{"compound": "AlMgScY", "space_group": "F4̄3m", "system": "(110) slab, 10.0 Å thick layer", "method": "r2SCAN+rVV10", "average DOS within approximately ±0.2 eV of the Fermi level [states/eV per atom]": 0.862}
{"compound": "Ti₂InN(0001) deposited on HfSi(110)", "method": "r2SCAN+rVV10", "work of separation W_sep [J m-2]": 3.61, "shortest interatomic distance across the interface [Å]": 2.53, "contact potential Vc [eV]": 1.09}
{"compound": "F₈SrY₂", "space_group": "C2/m", "method": "r2SCAN+SOC", "valence-band spin splitting Δv [meV]": 0.00, "α (VB spin splitting) [eV Å]": 0.00, "CB spin splitting [meV]": 0.00, "spin-splitting coefficient αCB [eV Å]": 0.00}
{"compound": "Mn₅O₁₄Si₄", "space_group": "P1̄", "method": "r2SCAN+U", "convex hull distance ΔE_hull [meV/atom]": 64, "ρ [g/cm3]": 3.47}
{"compound": "As₄Ir₃La₂Pd", "space_group": "P4̄m2", "method": "r2SCAN", "Drude plasma frequency [eV]": 3.42, "root-mean-square Fermi velocity [×10⁵ m/s]": 4.30, "ρ0λ product [×10⁻¹⁶ Ω m²]": 19.2, "lowest Drude plasma frequency [eV]": 2.33, "largest principal value of ωp [eV]": 3.85, "figure of merit ρλ along the optimal transport axis [×10⁻¹⁶ Ω m²]": 15.3}
{"compound": "cubic F₃Sc", "method": "r2SCAN", "modulus of rigidity (G) [GPa]": 43.9, "E-modulus [GPa]": 115, "Poisson coefficient": 0.31, "ρ [g/cm3]": 2.59, "bulk modulus B [GPa]": 98.6, "universal anisotropy index (5G_V/GR + KV/KR − 6)": 5.4, "measured": "density 2.5 g/cm³, bulk modulus 61 GPa (290 K, neutron powder diffraction)"}
{"compound": "Ge₁₆O₄₇SeTi₈", "space_group": "P1", "system": "(11̄0) slab", "method": "r2SCAN", "surface energy per unit area [J m-2]": 0.60}
{"compound": "Cu₄Zn₅", "space_group": "I4/mmm", "method": "r2SCAN", "Drude plasma frequency [eV]": 8.82, "root-mean-square Fermi velocity [×10⁵ m/s]": 12.5, "ρ0λ product [×10⁻¹⁶ Ω m²]": 8.26, "lowest Drude plasma frequency [eV]": 8.61, "largest principal value of ωp [eV]": 8.92, "figure of merit ρλ along the optimal transport axis [×10⁻¹⁶ Ω m²]": 8.16}
{"compound": "Ba2NdNbO6", "space_group": "C2/m", "method": "r2SCAN", "m* of holes at 24° from the c-axis [m_0]": 2.8, "hole effective mass mh* at 24° from the (100) normal [m_0]": 3.4, "hole effective mass along [010] [m_0]": 5.0}
{"compound": "LaO₂ScTe", "space_group": "Cmcm", "method": "r2SCAN", "ΔHf [eV/atom]": -3.14}
{"compound": "SrAl2O4", "space_group": "C2", "method": "r2SCAN", "low-frequency dielectric constant": 10.7}
{"compound": "As₄SiSnZn₂", "space_group": "I4̄2m", "system": "under biaxial strain of -1.6% in the (001) plane", "method": "HSE06", "lowest zone-center optical phonon frequency (negative if imaginary) [cm⁻¹]": 70.19}
{"compound": "W3Mo13", "space_group": "Amm2", "method": "r2SCAN", "work of adhesion to the (001) face of MgO calculated with the r²SCAN meta-GGA [J m-2]": 0.59}
{"compound": "GeN₄SiZn₂", "space_group": "P2₁", "system": "(102̄) slab", "method": "r2SCAN", "surface energy per unit area [J m-2]": 2.05}
{"compound": "HfTi2SnC2Sb", "space_group": "P2/m", "method": "r2SCAN", "ΔHf [eV/atom]": -0.73}
{"compound": "Ba6Sb2PBr3", "space_group": "C2/m", "method": "r2SCAN+rVV10", "mean atomic volume [Å3/atom]": 40.1}
{"compound": "B₄BaHN₅", "space_group": "P2₁/c", "method": "HSE06", "calculated smallest valence-to-conduction band separation at the same k-point [eV]": 3.86}
{"compound": "CaPd2PtB", "space_group": "P4mm", "method": "r2SCAN", "density of states at the Fermi energy including spin-orbit interaction [per eV per atom]": 0.28}
{"compound": "IrNi₃Y₃", "space_group": "Cmcm", "method": "r2SCAN", "mean atomic volume [Å3/atom]": 18.6}
{"compound": "Al₄Co", "space_group": "I4/mmm", "system": "+3.38% [110]/[001] shear strain", "method": "PBEsol+DMFT", "maximum PM-phase persistent d-shell moment [μ_B]": 0.138, "instantaneous d-shell moment (maximum over sites) [μ_B]": 1.298, "m*/m_band": 1.176}
{"compound": "Pb₃Si₂", "space_group": "R3̄m", "method": "LDA", "incompressibility [GPa]": 48}
{"compound": "Sr2CuZnO2Se2", "space_group": "P3m1", "method": "r2SCAN", "Sr-projected mean phonon frequency [cm⁻¹]": 129, "Cu-projected mean phonon frequency [cm⁻¹]": 138, "Zn-projected mean phonon frequency [cm⁻¹]": 155, "O-projected mean phonon frequency [cm⁻¹]": 369, "Se-projected mean phonon frequency [cm⁻¹]": 136}
{"compound": "orthorhombic BaNb₂O₆", "space_group": "C222₁", "system": "O vacancy migration, ion charge: -2, path: the easiest that leads in all three directions", "method": "r2SCAN on a learned potential's paths", "Em (3D) [eV]": 1.88}
{"compound": "CoF₅Sb", "space_group": "C2/c", "method": "r2SCAN+U", "convex hull distance ΔE_hull [meV/atom]": 68, "ρ [g/cm3]": 4.89, "SOC-corrected formation energy [eV/atom]": -2.365}
{"compound": "CsPb2MnBr8", "space_group": "P-1", "method": "r2SCAN+U+rVV10", "density of states at the Fermi energy including spin-orbit interaction [per eV per atom]": 0.17}
{"compound": "SSbScSe₂", "space_group": "Pm", "method": "r2SCAN+rVV10", "ΔHf [eV/atom]": -1.17}
{"compound": "Au₆GeMn", "space_group": "I4/mmm", "method": "r2SCAN", "N(EF) [per eV per atom]": 0.30}
{"compound": "Hf2IrZn", "space_group": "P4/mmm", "method": "r2SCAN", "N(EF) [per eV per atom]": 0.49}
{"compound": "ThZn₄", "space_group": "I4/mmm", "method": "r2SCAN", "resistivity–mean free path product along the worst axis [×10⁻¹⁶ Ω m²]": 13.0}
{"compound": "Cd₂O₄Si", "space_group": "Fddd", "method": "vdW-DF2", "incompressibility [GPa]": 104, "measured": "bulk modulus 119.2 GPa (single crystal, 298 K, single-crystal X-ray diffraction in a diamond-anvil cell to 9.51 GPa)"}
{"compound": "Si₃ZnZr₅", "space_group": "P6₃/mcm", "method": "r2SCAN", "Drude plasma frequency [eV]": 2.97, "root-mean-square Fermi velocity [×10⁵ m/s]": 2.79, "ρ0λ product [×10⁻¹⁶ Ω m²]": 17.7, "lowest Drude plasma frequency [eV]": 1.99, "largest principal value of ωp [eV]": 4.31, "figure of merit ρλ along the optimal transport axis [×10⁻¹⁶ Ω m²]": 9.38}
{"compound": "AuPd₃", "space_group": "I4/mmm", "method": "r2SCAN", "mean atomic volume [Å3/atom]": 15.6}